Table 1. Electron affinity of some elements
Element	EA (eV)
boron	0.28
indium	0.38
nitrogen	unbound
antimony	1.05
tungsten	0.82
bromine	3.36
tantalum	0.33
lead	0.36
thallium	0.32
bismuth	0.94